First-principles data

- Al<sub>4</sub>PAs<sub>3</sub> [Pmm2]: GFN1-xTB (tight binding) (remark: without LO-TO splitting) highest optical phonon frequency at Γ 404 cm-1
- Ga<sub>3</sub>AlAsSb<sub>3</sub> [P3m1], -3% [11-20] uniaxial strain: PBEsol (remark: without LO-TO splitting) highest optical phonon frequency at Γ 330 cm-1
- MgZr<sub>2</sub>Al [P4/mmm]: PBEsol (remark: without LO-TO splitting) highest optical phonon frequency at Γ 299 cm-1
- Cu<sub>2</sub>ZnCl<sub>4</sub> [P-42m], with the lattice vectors of Cu<sub>2</sub>ZnBr<sub>4</sub>: HSE06 (remark: without LO-TO splitting) highest optical phonon frequency at Γ 250 cm-1
- D022 titanium trialuminide [I4/mmm]: r2SCAN (remark: without LO-TO splitting) highest optical phonon frequency at Γ 361 cm-1
- LiAg<sub>2</sub>SbS<sub>4</sub> [I-4], +0.5% [110] uniaxial strain: PET-OMat-S (machine-learned potential) (remark: without LO-TO splitting) highest optical phonon frequency at Γ 341 cm-1
- NbMoSi<sub>4</sub> [C2/m]: HSE06 (remark: without LO-TO splitting) highest optical phonon frequency at Γ 409 cm-1
- Pd<sub>3</sub>In<sub>2</sub> [P-3m1]: r2SCAN (remark: without LO-TO splitting) highest optical phonon frequency at Γ 187 cm-1
- Rh<sub>2</sub>PtNiAl<sub>4</sub> [R-3m], strained +4.5% in shear between [1-100] and [0001]: MACE-MPA-0 (machine-learned potential) (remark: without LO-TO splitting) highest optical phonon frequency at Γ 320 cm-1
- Ga<sub>5</sub>P<sub>4</sub>Sb [R3m]: PBEsol (remark: without LO-TO splitting) highest optical phonon frequency at Γ 368 cm-1
- GeSi5C5Sn [P3m1]: PBEsol (remark: without LO-TO splitting) highest optical phonon frequency at Γ 867 cm-1
- In<sub>4</sub>GaN<sub>4</sub>Bi [R3m]: SevenNet-0 (machine-learned potential) (remark: without LO-TO splitting) highest optical phonon frequency at Γ 517 cm-1
- YSc<sub>4</sub>GaN<sub>6</sub> [P3m1]: PBEsol (remark: without LO-TO splitting) highest optical phonon frequency at Γ 637 cm-1
- Rb<sub>2</sub>KTeH [P4/mmm]: PBEsol (remark: without LO-TO splitting) highest optical phonon frequency at Γ 687 cm-1
- ZrAuAl [P-6m2]: HSE06 (remark: without LO-TO splitting) highest optical phonon frequency at Γ 334 cm-1
- Fr<sub>4</sub>TlBr<sub>5</sub> [I4]: PBEsol (remark: without LO-TO splitting) highest optical phonon frequency at Γ 82 cm-1
- Ga<sub>3</sub>AlAs<sub>3</sub>Sb [R3m]: r2SCAN (remark: without LO-TO splitting) highest optical phonon frequency at Γ 341 cm-1
- AuIn2 [Fm-3m], +0.8% uniaxial strain along [111]: PBEsol+SOC (remark: without LO-TO splitting) highest optical phonon frequency at Γ 123 cm-1
- W<sub>2</sub>MoSe<sub>2</sub>S<sub>4</sub> [P3m1]: r2SCAN+rVV10 (remark: without LO-TO splitting) highest optical phonon frequency at Γ 435 cm-1
- Cd<sub>2</sub>Zn<sub>2</sub>SeTe<sub>3</sub> [P-4m2]: Stillinger-Weber (force field) (remark: without LO-TO splitting) highest optical phonon frequency at Γ 297 cm-1
- ErCuS2 [Pnma]: r2SCAN (remark: without LO-TO splitting) highest optical phonon frequency at Γ 371 cm-1
- NaMg<sub>2</sub>AlS<sub>4</sub> [I-42m], +2.4% equibiaxial strain in (100): PBEsol (remark: without LO-TO splitting) highest optical phonon frequency at Γ 430 cm-1
- BiSc2TaO8 [Cmmm]: r2SCAN (remark: without LO-TO splitting) highest optical phonon frequency at Γ 796 cm-1
- Fr2BaCl4 [I4/mmm], on the lattice of Fr2PbCl4: PBEsol (remark: without LO-TO splitting) highest optical phonon frequency at Γ 302 cm-1
- beta-tungsten, -1.2% equibiaxial strain in (110): GFN1-xTB (tight binding) (remark: without LO-TO splitting) highest optical phonon frequency at Γ 415 cm-1
- Sn<sub>3</sub>SiGe<sub>4</sub> [Amm2], -0.5% equibiaxial strain in (100): PBEsol (remark: without LO-TO splitting) highest optical phonon frequency at Γ 333 cm-1
- KRbLiVTe<sub>4</sub> [I-4]: r2SCAN (remark: without LO-TO splitting) highest optical phonon frequency at Γ 312 cm-1
- Sb<sub>2</sub>S<sub>2</sub>Se [R-3m]: PET-MAD-S 1.6+D3(BJ) (machine-learned potential) (remark: without LO-TO splitting) highest optical phonon frequency at Γ 281 cm-1
- wurtzite AlN [P63mc], +0.5% uniaxial strain along [0001]: PBEsol (remark: without LO-TO splitting) highest optical phonon frequency at Γ 709 cm-1 [expt.: AlN (F-43m): highest zone-centre phonon 646 cm⁻¹ (film, infrared spectroscopic ellipsometry)]
- Rb<sub>5</sub>NaSOTe [P4mm]: PBEsol (remark: without LO-TO splitting) highest optical phonon frequency at Γ 413 cm-1
- K2AgAuO2 [C2/m]: PBEsol (remark: without LO-TO splitting) highest optical phonon frequency at Γ 541 cm-1
- ZrGaAl [P4/nmm]: MACE-MPA-0 (machine-learned potential) (remark: without LO-TO splitting) highest optical phonon frequency at Γ 294 cm-1